Simulation summary

[GFN1-xTB (tight binding)] Pb4HgSe5 (I4/mmm): G_Hill = 40.66 GPa, Hill Young's modulus EH = 105.6 GPa, second-order elastic constant C11 = 144.5 GPa, second-order elastic constant C12 = 108.5 GPa, second-order elastic constant C13 = 10.98 GPa, second-order elastic constant C33 = 239.5 GPa
[DFT (LDA)] ordered Mg₀.₇₅Hg₀.₂₅S (P4̄3m, no. 215): G_Hill = 17.90 GPa, Hill Young's modulus EH = 49.02 GPa, second-order elastic constant C11 = 75.55 GPa, second-order elastic constant C12 = 56.09 GPa, second-order elastic constant C44 = 26.89 GPa
[PET-OMat-S (machine-learned potential)] Sr₂MgAl₃ (Cm, no. 8): G_Hill = 23.15 GPa, Hill Young's modulus EH = 57.22 GPa, Poisson's ratio νH in the Hill approximation = 0.236, polycrystalline P-wave velocity = 4.815 km s⁻¹, shear sound speed (polycrystalline) = 2.831 km s⁻¹, elastic Debye temperature θD = 311.9 K
[SevenNet-0 (machine-learned potential)] MoCuFeAl (P4mm, no. 99) (remark: doubtful: it relaxed to a cell whose proportions differ from the given one's by over 8%): G_Hill = 51.57 GPa, Hill Young's modulus EH = 141.8 GPa, second-order elastic constant C11 = 220.4 GPa, second-order elastic constant C12 = 170.7 GPa, second-order elastic constant C13 = 173.6 GPa, second-order elastic constant C33 = 226.1 GPa
[PET-OMat-S (machine-learned potential)] ordered Hf₀.₅Zr₀.₅Sb₀.₅As₀.₅ (P3m1, no. 156): G_Hill = 57.05 GPa, Hill Young's modulus EH = 145.8 GPa, maximum zone-centre vibrational frequency of the computational cell = 255.6 cm⁻¹, configurational energy (P6̄m2 ordering taken as zero) = 0.472 meV atom⁻¹, Poisson's ratio νH in the Hill approximation = 0.278, polycrystalline P-wave velocity = 4.621 km s⁻¹
[PET-OMAD-S (machine-learned potential)] BAl6Sb6As (R3m): G_Hill = 29.18 GPa, Hill Young's modulus EH = 74.33 GPa, second-order elastic constant C11 = 94.40 GPa, second-order elastic constant C12 = 32.50 GPa, second-order elastic constant C13 = 31.82 GPa, second-order elastic constant C33 = 113.6 GPa
[MACE-MPA-0 (machine-learned potential)] Ni₅Pd₂Zn (I4/mmm, no. 139): G_Hill = 72.08 GPa, Hill Young's modulus EH = 190.0 GPa, second-order elastic constant C11 = 245.5 GPa, second-order elastic constant C12 = 125.4 GPa, second-order elastic constant C13 = 152.8 GPa, second-order elastic constant C33 = 211.2 GPa
[DFT (PBEsol)] Ag2TlBiI4Br2 (P1): G_Hill = 4.13 GPa, Hill Young's modulus EH = 11.37 GPa, Poisson's ratio νH in the Hill approximation = 0.375, polycrystalline P-wave velocity = 1.879 km s⁻¹, shear sound speed (polycrystalline) = 0.840 km s⁻¹
[PET-OMat-S (machine-learned potential)] ordered Mg₀.₃₇₅Hg₀.₆₂₅S₀.₆₂₅Te₀.₃₇₅ (P3m1, no. 156): G_Hill = 13.29 GPa, Hill Young's modulus EH = 36.03 GPa, second-order elastic constant C11 = 59.43 GPa, second-order elastic constant C12 = 32.31 GPa, second-order elastic constant C13 = 30.56 GPa, second-order elastic constant C33 = 68.42 GPa
[PET-OMat-S (machine-learned potential)] SrHf₂Pt₂ (I4/mmm, no. 139): G_Hill = 40.09 GPa, Hill Young's modulus EH = 105.7 GPa, second-order elastic constant C11 = 159.4 GPa, second-order elastic constant C12 = 79.04 GPa, second-order elastic constant C13 = 69.01 GPa, second-order elastic constant C33 = 126.2 GPa
[GFN1-xTB (tight binding)] hcp Cu (P6₃/mmc, no. 194): G_Hill = 19.12 GPa, Hill Young's modulus EH = 52.77 GPa, E − E_fcc = 0.59 meV atom⁻¹, Poisson's ratio νH in the Hill approximation = 0.380, polycrystalline P-wave velocity = 3.623 km s⁻¹, shear sound speed (polycrystalline) = 1.592 km s⁻¹; vs experimental value: Cu (Fm-3m): shear modulus 48.3 GPa (293 K, isotropic aggregate), longitudinal speed of sound 4760 m/s (298 K, annealed), transverse speed of sound 2.325 km/s (polycrystal, 295 K); Cu (fcc, Fm-3m): Young's modulus 130 GPa; Cu (phase not stated): Poisson's ratio 0.34 (298 K, approximate, includes dilute alloys)
[EAM (force field)] Co₅Mo₃ (P4/mmm, no. 123) (remark: not the ground state; doubtful: it relaxed to a cell whose proportions differ from the given one's by over 8%): G_Hill = 64.55 GPa, Hill Young's modulus EH = 172.1 GPa, second-order elastic constant C11 = 220.5 GPa, second-order elastic constant C12 = 153.9 GPa, second-order elastic constant C13 = 148.6 GPa, second-order elastic constant C33 = 204.6 GPa
[EAM (force field)] Ta4Mo3 (I4mm): G_Hill = 84.48 GPa, Hill Young's modulus EH = 224.3 GPa, ΔE relative to C2/m = 30.47 meV atom⁻¹, Poisson's ratio νH in the Hill approximation = 0.327, polycrystalline P-wave velocity = 4.809 km s⁻¹, shear sound speed (polycrystalline) = 2.437 km s⁻¹
[PET-OMAD-S (machine-learned potential)] ZrPd₃ (Pm3̄m, no. 221): G_Hill = 84.92 GPa, Hill Young's modulus EH = 219.7 GPa, second-order elastic constant C11 = 267.0 GPa, second-order elastic constant C12 = 132.9 GPa, second-order elastic constant C44 = 99.44 GPa, Poisson's ratio νH in the Hill approximation = 0.294
[PET-OMAD-S (machine-learned potential)] ordered Sc₀.₂Al₀.₈N (Imm2, no. 44): G_Hill = 86.62 GPa, Hill Young's modulus EH = 224.3 GPa, Poisson's ratio νH in the Hill approximation = 0.294, polycrystalline P-wave velocity = 9.472 km s⁻¹, shear sound speed (polycrystalline) = 5.112 km s⁻¹, elastic Debye temperature θD = 760.0 K
[MACE-MPA-0 (machine-learned potential)] ScPt₅P (P4/mmm, no. 123): G_Hill = 68.80 GPa, Hill Young's modulus EH = 186.2 GPa, second-order elastic constant C11 = 278.2 GPa, second-order elastic constant C12 = 191.3 GPa, second-order elastic constant C13 = 152.9 GPa, second-order elastic constant C33 = 356.1 GPa